Simulation summary

Within r²SCAN, K3SbS4 in R3c (remark: without LO-TO splitting) is found to have a highest zone-center phonon frequency of 383 cm-1. When K3SbS4 (Cmc21) is measured, the highest zone-centre phonon is 390 cm⁻¹ (powder, Raman). Within r²SCAN, CsCl-type LiAg (remark: without LO-TO splitting) is found to have a highest zone-center phonon frequency of 322 cm-1. Within r²SCAN, OsO2 in P42/mnm (+1% biaxial strain in the (001) plane) (remark: without LO-TO splitting) is found to have a highest zone-center phonon frequency of 699 cm-1. Measurements on unstrained OsO2 (P42/mnm) find a highest zone-centre phonon of 725 cm⁻¹ (single crystal, 295 K, Raman). NaGaBr4 in I41/a was studied in r²SCAN+rVV10 (remark: without LO-TO splitting), where its highest zone-center phonon frequency equals 268 cm-1.